First-principles data

Sr3Se2S [Immm] by HSE06 -> theoretical band gap 3.1 eV
NbYbO4 [I41/amd] by PBEsol -> bulk modulus 147 GPa
alpha-GeTe, substitutional As on the Ge site, at the chemical potential limit most favorable to the defect by r²SCAN+rVV10 with HSE06 band edges -> formation energy with Fermi level at valence band top (charge +1) 0.24 eV, formation energy with Fermi level at valence band top (charge 0) 0.83 eV, formation energy with Fermi level at valence band top (charge -1) 1.67 eV
Cu2BaCs2H6 [C2/m] by r²SCAN shifted to the HSE06 gap -> refractive index at long wavelengths 1.90, electronic permittivity 3.63, refractive index at 589 nm 2.02, birefringence at long wavelengths 0.064, birefringence at 589 nm 0.086, onset of direct absorption at 1 per μm 2.66 eV
Mg3Se2S [Cc], Se self-interstitial, at the chemical potential limit most favorable to the defect by r²SCAN+rVV10 with HSE06 band edges (remark: further charges may be stable) -> formation energy with Fermi level at valence band top (charge +3) 0.35 eV, formation energy with Fermi level at valence band top (charge +2) 0.00 eV, formation energy with Fermi level at valence band top (charge +1) 0.97 eV, formation energy with Fermi level at valence band top (charge 0) 1.75 eV
Y4BaSi5O17 [P21/m], vacant O site, 2a site, fractional coordinates 0, 0, 0, growth limit where the defect forms most readily by r²SCAN with HSE06 band edges (remark: further charges may be stable) -> formation energy with Fermi level at valence band top (charge +2) -6.70 eV, formation energy with Fermi level at valence band top (charge 0) 1.11 eV
LuHCl [R-3m] by r²SCAN+D3(BJ) -> volume 17 Å³/atom
SnCa2O4 [Pnma] by r2SCAN -> hole mass (harmonic mean over directions) 1.312 m_e
NpCs2Br2Cl4 [I4/mmm] by r²SCAN+rVV10 -> nearest neighbours (Np–Cl) 2.60 Å, nearest neighbours (Np–Br) 2.76 Å, nearest neighbours (Cs–Cl) 3.77 Å
SnNiLa2O6 [P4/mmm], under 6 GPa by r2SCAN -> magnetic moment 0.2 μB/atom
tetradymite-type Bi2Te2Se [R-3m], Se on Bi's site by HSE06 -> transition level above valence band (+1/0) 0.26 eV, transition level below conduction band (+1/0) 0.45 eV, transition level above valence band (0/-1) 0.46 eV, transition level below conduction band (0/-1) 0.25 eV
4M-YSeF, substitutional Eu on the Y site, 2e (0.54, 0.25, 0.37) by r²SCAN with HSE06 band edges -> zero phonon line (electron capture at charge 0) 1.74 eV, relaxation energy (electron capture at charge 0) 0.36 eV, mean phonon energy (electron capture at charge 0) 24 meV, lower bound on the Huang Rhys factor (electron capture at charge 0) 15.4, classical barrier to nonradiative capture (electron capture at charge 0) 1.31 eV, emission peak if radiative (electron capture at charge 0) 1.38 eV
ordered PbS0.2Se0.6Te0.2 [I4mm] by PBEsol -> lowest optical phonon at the zone centre (negative if imaginary) -35.63 cm⁻¹
Al2CaO4 [P21] by a hybrid's calculation of manganese's light (HSE06 ΔSCF on r²SCAN+U's structure, scaled to measurement) -> energy of Mn²⁺'s emission 2.321 eV
Fe(SeO4)F [P-1] by r²SCAN+U shifted to the HSE06 gap -> onset of direct absorption at 1 per μm 4.09 eV, theoretical onset above band gap 0.08 eV, onset of direct absorption at 10 per μm 4.27 eV, direct absorption at 589 nm 0.00 per μm, efficiency of an ideal solar cell 0.5 μm thick by direct absorption 0.0 %
IrFe4Zr5 [P4/mmm] by r2SCAN -> log moment slope with log volume 2.91
V2O5 [C2/m], substitutional Ti on the vanadium site, μ_i fixed by the host's decomposition phases by r²SCAN+rVV10 with HSE06 band edges -> formation energy with Fermi level at valence band top (charge +2) -0.71 eV, formation energy with Fermi level at valence band top (charge 0) 2.11 eV, formation energy with Fermi level at valence band top (charge -1) 3.32 eV
Ta4S9Cl8 [I4mm] by r²SCAN+rVV10 -> mean Bader charge (Ta) 2.19 e, mean Bader charge (S) -0.49 e, mean Bader charge (Cl) -0.54 e
Sn2PtPdS8 [P-1], (100) plane strained biaxially by +3.6% by PET-MAD-S 1.6+D3(BJ) (machine-learned potential) -> lowest optical phonon at the zone centre (negative if imaginary) 78.49 cm⁻¹
Tl2CdMnBr6 [R-3] by r²SCAN+U+rVV10 -> electron effective mass 0.51 m_e
Rh3La2Ge [R-3m] by r2SCAN -> formation energy -0.9 eV/atom
Al2CTe [I-42d], neutral vacant Al site, Al-rich conditions by r2SCAN -> formation energy 3.9 eV
AgSn2Sb [R-3m] by vdW-DF3-opt2 -> density of states within about 0.2 eV of the Fermi level 0.426 states/eV per atom, mean Fermi velocity 9.488 10⁵ m/s
HgCdTe2 [Pmn21] by r²SCAN+rVV10 -> field gradient Vzz (Cd) 0.25 ×10²¹ V/m², field gradient's asymmetry (Cd) 0.72
RbCeMnO4 [Imma] by r²SCAN + SOC -> orbital moments (spins along a, Ce) -0.018 μB, orbital moments (spins along b, Ce) -0.030 μB, orbital moments (spins along b, Mn) -0.021 μB
VCoO4 [Cmcm] by r²SCAN+U -> energy above hull 38 meV/atom, density 4.52 g/cm³
W2Cr3Fe [Amm2] by PBEsol -> volume 13 Å³/atom
Al3Ir2RhHf3 [P-62m] by r2SCAN -> states at the Fermi level 0.45 per eV per atom
clinopyroxene MnCaGe2O6, at a temperature of 600 K by r²SCAN+U -> frequency below which heat is carried (50%) 69 cm-1, frequency below which heat is carried (90%) 246 cm-1
Ag2PdO2 [C2/m] by r²SCAN shifted to the HSE06 gap -> refractive index at 589 nm (along b) 3.84, refractive index at 589 nm (at 12° from c) 3.89, refractive index at 589 nm (at 16° from a) 4.54
Sc3Te [P4/mmm] by r2SCAN -> absorption of a small sphere in water (400 to 700 nm) 15 μm²/μm³, absorption of a small sphere in water (700 to 1350 nm) 8.6 μm²/μm³
2H-SnS2 [P-3m1], S vacancy by r²SCAN+rVV10 with HSE06 band edges (remark: further charges may be stable) -> zero phonon line (hole capture at charge +1) 1.25 eV, relaxation energy (hole capture at charge +1) 0.58 eV, mean phonon energy (hole capture at charge +1) 23 meV, lower bound on the Huang Rhys factor (hole capture at charge +1) 25.8, classical barrier to nonradiative capture (hole capture at charge +1) 0.19 eV, emission peak if radiative (hole capture at charge +1) 0.67 eV